First-principles data

Ca2BN2F [No. 62], (001) surface plane, thickness t = 14.9 Å / HISS / calculated band-gap energy 4.01 eV
Cr(OH)3 [R-3] / hybrid DFT (HSE06) / calculated band-gap energy 4.40 eV [measured: Cr(OH)3 (phase not stated): optical gap = 2.4 eV (passive film on Cr, photocurrent spectroscopy)]
BaSeS3 [No. 11] / hybrid DFT (HSE06) / calculated band-gap energy 2.00 eV
Ba2FeZrO6 [No. 225] / hybrid DFT (HSE06) / calculated band-gap energy 0.00 eV
Nb2RhCo [No. 123], (110) surface plane, thickness t = 4.0 Å / hybrid DFT (HSE06) / calculated band-gap energy 0.00 eV
Ga4AsSb3 [No. 156] / hybrid DFT (HSE06) / calculated band-gap energy 0.00 eV [measured: GaAs0.25Sb0.75 (alloy, F-43m): band gap = 0.68 eV (polycrystal, 300 K, optical)]
Ga0.733Bi1.267Te3 [No. 166], configurationally random alloy / hybrid DFT (HSE06) (remark: The cell didn't keep the structure that is given, since its atoms moved up to 1.1 Å from their sites, so its values are those of a distorted form) / calculated band-gap energy 1.31 eV
ScZr3Rh12 [P4/mmm] / DFT (r2SCAN) / calculated band-gap energy 0.00 eV
SmMn2O5 mullite / hybrid DFT (HSE06) (remark: 4f levels left out) / calculated band-gap energy 3.05 eV
Ti3TaC2 [No. 166] / hybrid DFT (HSE06) / calculated band-gap energy 0.00 eV
C10H8CdClN3S [No. 2] / r2SCAN+rVV10 / calculated band-gap energy 2.73 eV
Ag2MgGeS4 [No. 82] / GW (G₀W₀@r2SCAN) / calculated band-gap energy 2.64 eV
In4Bi [No. 164] / BEEF-vdW / calculated band-gap energy 0.00 eV
Li5WO5 [No. 12] / hybrid DFT (HSE06) / calculated band-gap energy 1.17 eV
Se [No. 20] / HSE06+D3(BJ) / calculated band-gap energy 1.60 eV [measured: Se (hexagonal selenium, P3121): band gap = 1.8 eV (quoted experimental value)]
Bi2Sn2S5 [P-3m1] / hybrid DFT (HSE06) / calculated band-gap energy 0.73 eV
MgIn4As4Se [R3m] / hybrid DFT (HSE06) / calculated band-gap energy 0.46 eV
Ca2NiPd [No. 225], lattice parameters set to Ca2PtPd values / hybrid DFT (HSE06) / calculated band-gap energy 0.00 eV
Rb2MnHgCl6 [No. 225] / hybrid DFT (HSE06) (remark: not the ground state) / calculated band-gap energy 1.53 eV
MoO3 [No. 63], (100) plane strained biaxially by -1.6% / rev-vdW-DF2 (remark: doubtful: the gap is so narrow that the bands may be crossed or inverted) / calculated band-gap energy 0.09 eV [measured: unstrained MoO3 (α): band gap = 3.0 eV (approximate, reported values vary from 2.7 to 3.2 eV)]
Ag2GeTeS2 [No. 44] / r2SCAN+rVV10 / calculated band-gap energy 0.40 eV
LaNi2Zn [No. 59] / DFT (r2SCAN) / calculated band-gap energy 0.00 eV
Cs2URe3O12 [No. 166] / hybrid DFT (HSE06) / calculated band-gap energy 0.00 eV
Ba2RhOF6 [No. 9] / DFT (r2SCAN) / calculated band-gap energy 0.48 eV
GaZrCN [No. 160] / OFR2 / calculated band-gap energy 0.89 eV
half-Heusler ZrNiSn [F-43m] / revPBE / calculated band-gap energy 0.50 eV [measured: band gap = 0.66 eV (half-Heusler, single crystal, ARPES)]
C14H19NO3 [No. 4] / hybrid DFT (HSE06) / calculated band-gap energy 5.60 eV
Sc2N [No. 164], lattice parameters set to Sc2O values / vdW-DF-cx / calculated band-gap energy 0.00 eV
NaCuTiSe3 [No. 11] / hybrid DFT (HSE06) / calculated band-gap energy 0.65 eV
CuC2N3 [No. 63], (010) plane strained biaxially by +2%, remaining dimensions unchanged / DFT (r2SCAN) / calculated band-gap energy 2.74 eV
KTl2PuF6 [No. 12] / hybrid DFT (HSE06) / calculated band-gap energy 2.11 eV
Ag3BiSe3 [No. 161] / an optimally tuned hybrid with spin-orbit coupling / calculated band-gap energy 1.00 eV